Compound & Space group & System & Theory & Remark & Result & experiment \\
\hline
rock salt barium monosulfide & - & Na at the Ba position (Na$_{Ba}$) & r2SCAN+rVV10 with HSE06 band edges & - & E$_{ZPL}$ (electron capture, initial charge 0) 2.56 eV; Franck-Condon shift d$_{FC}$ for capture of an electron by a center of charge 0 0.50 eV; mean phonon energy ħω for electron capture at q = 0 20 meV; lower bound on the Huang–Rhys factor S for electron capture in charge state 0 25.1; classical electron capture barrier ΔE$_{b}$ (initial charge 0) 2.11 eV; E$_{em}$ (radiative e⁻ capture, initial charge 0) 2.06 eV & - \\
amorphous Al52Si30Y18 oxynitride with 13% N & - & - & r2SCAN+rVV10 & a learned potential made the glass & κ$_{min}$ (Cahill-Pohl, 300 K) 1.2 W/m-K; Cahill minimum lattice thermal conductivity κ$_{min}$ at high temperature 1.5 W/m-K; longitudinal elastic wave speed 6.55 km/s; S-wave velocity 3.64 km/s & - \\
trigonal TlPd$_{2}$Se$_{3}$ & P$\bar{3}$m1, trigonal & - & r2SCAN shifted to the HSE06 gap & - & calculated absorption onset relative to the band gap 0.12 eV; threshold energy for direct absorption of 10 per micrometer 1.09 eV; direct-transition absorption coefficient α(589 nm) 59 per μm; ideal PCE at 0.5 μm absorber thickness (direct transitions only) 16.1 % & - \\
trigonal SrMg$_{5}$Sb$_{4}$ & P$\bar{3}$m1, trigonal & - & r2SCAN+rVV10 and r2SCAN & - & frequency of the strongest IR mode 225 cm^-1; highest infrared intensity among the vibrational modes 1379 km/mol; infrared intensity sum 3686 km/mol; maximum polar-mode LO frequency ω$_{LO}$ 263 cm^-1 & - \\
monoclinic Bi$_{3}$In$_{5}$S$_{12}$ & C2/m, monoclinic & Bi-on-In antisite (Bi$_{In}$), 2a (0, 0, 0), allowed μ$_{i}$ giving the lowest defect ΔH$_{f}$ & r2SCAN with HSE06 band edges & - & formation energy E$_{f}$ of the defect with charge 0 for a Fermi level at the top of the valence band 0.33 eV; formation energy E$_{f}$ of the defect with charge -1 for a Fermi level at the top of the valence band 2.49 eV; formation energy E$_{f}$ of the defect with charge -2 for a Fermi level at the top of the valence band 4.66 eV & - \\
L12 Mn$_{3}$Ge & - & - & r2SCAN & - & V/N 13.8 Å³ per atom & - \\
tetragonal Ca$_{2}$ZnN$_{2}$ & I4/mmm, tetragonal & - & r2SCAN & - & V/N 15.9 Å³ per atom & volume 16.26 Å³/atom (diffraction) \\
trigonal arsenous iodide & P$\bar{3}$1m, trigonal & - & r2SCAN+rVV10 & - & V$_{zz}$(As) 0.32 ×10²¹ V/m²; As-site field-gradient asymmetry parameter 0.00; magnitude of e²qQ/h at the As site 2.44 MHz; highest-frequency As NQR line 1.22 MHz; V$_{zz}$(I) -52.9 ×10²¹ V/m²; I-site field-gradient asymmetry parameter 0.06 & - \\